Simulation summary

* Mo2GaC in C2/m: DFT-r2SCAN theoretical electronic band gap 0.00 eV; vs measured: Mo2GaC (P63/mmc): band gap = 0 eV (a metal, no gap)
* IGZO (InGaZnO$_{4}$) in #10, Va$_{In}$-H$_{i}$ complex, an ordered alloy: DFT-r2SCAN (remark: the host may rearrange around v_In–H_i(+1); the host may rearrange around v_In(0)) binding energy for Va$_{In}^{0}$ + H$_{i}^{+}$ → (Va$_{In}$-H$_{i}$)$^{+}$ (> 0 is attractive) 1.61 eV